DFT results

formula, space group, case, observed, method, remark, result
triclinic AgMnS2, P-1, -, -, r²SCAN, -, Curie Weiss temperature -91 K; magnon bandwidth 32 meV; fastest magnon speed 14 km/s; slowest magnon speed 5.6 km/s
ferroelectric orthorhombic HfO2, -, -, -, r²SCAN, -, electron Frohlich coupling 3.36; electron polaron binding 269 meV; hole Frohlich coupling 3.36; hole polaron binding 268 meV; hole polaron mass 5.0 m_e
orthorhombic Zr2ZnN, Cmcm, -, -, r²SCAN, -, lattice constant a 3.285 Å; lattice constant b 17.11 Å; lattice constant c 4.441 Å; density 6.965 g/cm³; mean distance to the nearest neighbour 2.331 Å
MoNi4Ru, Cmcm, 99Ru Mössbauer spectrum, -, r²SCAN, -, isomer shift against Ru metal (Ru) -0.01 mm/s; quadrupole coupling (Ru) 0.17 mm/s; field gradient Vzz (Ru) 2.21 ×10²¹ V/m²; field gradient's asymmetry (Ru) 0.54
Hf5MoFe4, P4/mmm, -, -, r²SCAN, -, field gradient Vzz (Mo) 2.22 ×10²¹ V/m²; field gradient's asymmetry (Mo) 0.00; quadrupole coupling size (Mo) 1.18 MHz; highest NQR line (Mo) 0.354 MHz
hexagonal SnGeSi2, P63mc, -, -, r²SCAN, -, density 4.25 g/cm³; energy above competing phases 109 meV/atom; cohesive energy 4.01 eV/atom
"BeTe(111)A [F-43m]/InSe(0001) [P63/mmc] interface, fit 2", -, -, -, r²SCAN+rVV10, -, work of separation 0.358 J/m²; shortest distance across 2.50 Å; interface dipole 0.520 eV
tetragonal Cs4OBr2, I4/mmm, -, -, r²SCAN+rVV10 shifted to the HSE06 gap, -, refractive index at 589 nm (across c) 1.68; refractive index at 589 nm (along c) 1.75
CaNiH3BP2O10, C2/c, -, -, r²SCAN+U shifted to the HSE06 gap, -, onset of direct absorption at 1 per μm 6.35 eV; calculated onset above band gap 0.04 eV; onset of direct absorption at 10 per μm 6.40 eV; direct absorption at 589 nm 0.00 per μm; efficiency of an ideal solar cell 0.5 μm thick by direct absorption 0.0 %
trigonal Ca2Bi2Se5, P-3m1, holes, -, r²SCAN + SOC, "The undoped crystal's own electrons and holes change the coefficient by 10 μV/K or more up to 10¹⁸ per cm³ at 600 K and up to 10¹⁹ at 900 K, and the second set's often at heavier doping and lower temperature too. Those values, of which some even have their sign reversed, hang on the gap, and on giving electrons and holes the same relaxation time. r2SCAN usually makes a gap too narrow. HSE06 gives these bands a gap of 0.72 eV", Seebeck coefficient at 300 K (doping 1e+18 per cm³) 409 μV/K; Seebeck coefficient at 300 K (doping 1e+19 per cm³) 223 μV/K; Seebeck coefficient at 300 K (doping 1e+20 per cm³) 78 μV/K
tetragonal SiS2, I-42d, -, volume 21.34 Å³/atom (diffraction), r²SCAN, -, volume 22.3 Å³/atom
tetragonal Ga2GeTe, I-42d, -, -, phonons at Γ and the response to a field (r²SCAN), -, "static permittivity, as AMSET was given it 16.5; polar phonon's effective energy 22 meV"
"I4/mmm Pr2O2Te(101) on P-3m1 AgScSe2(10-10), fit 3", -, -, -, r²SCAN+rVV10, -, work of separation 1.29 J/m²; shortest distance across 1.98 Å; interface dipole -2.59 eV
tetragonal BaSrMn2O5, P4/mmm, -, -, r²SCAN+U, -, electron density of states mass 2.5 m_e; effective density of conduction states at 300 K 9.7e+19 per cm³; distance to the next conduction band of its spin 0.01 eV; hole mass 3.2 m_e; hole density of states mass 5.5 m_e; effective density of valence states at 300 K 3.3e+20 per cm³
tetragonal Sr2PtCd3Ga4, P-4m2, -, -, PBEsol, -, volume 22.2 Å³/atom
hexagonal YRu, P63/mmc, -, -, r²SCAN, -, states at the Fermi level per eV per atom of its element (Y 4d) 0.30; states at the Fermi level per eV per atom of its element (Ru 4d) 0.35
cubic Zr2TcIr, Fm-3m, -, -, r²SCAN, -, unscreened plasma energy of free electrons 4.10 eV; lowest plasmon 13.57 eV; sunlight absorbed by an opaque piece 45 %; daylight through a 10 nm film 17 %; mean interband ε2 from 800 to 2500 nm 28
A-site-ordered perovskite CaCu3Ru4O12, -, -, -, r²SCAN, -, largest atomic moment 0.95 μB; magnetisation 0.29 T; size of the spin polarisation at Fermi level 100 %
orthorhombic BaVO2H, Pmmm, "substitutional N on the O site, 1 out of 12", -, r²SCAN, doubtful: it includes the strain energy of another functional's geometry, substitution energy 3.12 eV
monoclinic RbDy(CO3)2, C2/c, -, -, r²SCAN, -, energy of formation -2.33 eV/atom
GaNbO4, C2/m, "Ga vacancy, in the growth that favours it most", -, r²SCAN with HSE06 band edges, -, formation energy with Fermi level in mid gap 3.78 eV
ullmannite-type BiIrSe, -, substitutional I on the Se site, -, HSE06, further charges may be stable, transition level above valence band (+1/0) 1.18 eV; transition level below conduction band (+1/0) 0.00 eV
rhombohedral Sr2Cu2Al, R-3m, under biaxial strain of -1.2% in the (0001) plane, -, r²SCAN, -, lattice constant a 4.217 Å; lattice constant c 27.83 Å; density 3.828 g/cm³; mean distance to the nearest neighbour 2.678 Å; shortest distance from Cu to its first shell of neighbours 2.468 Å; longest distance from Cu to its first shell of neighbours 2.566 Å
tetragonal SrCa2Sn9, P4/mmm, -, -, r²SCAN, -, shear modulus 25.9 GPa; Young's modulus 65.7 GPa; Poisson ratio 0.27; density 6.28 g/cm³; hydrostatic bulk modulus 47.9 GPa; universal anisotropy index 0.10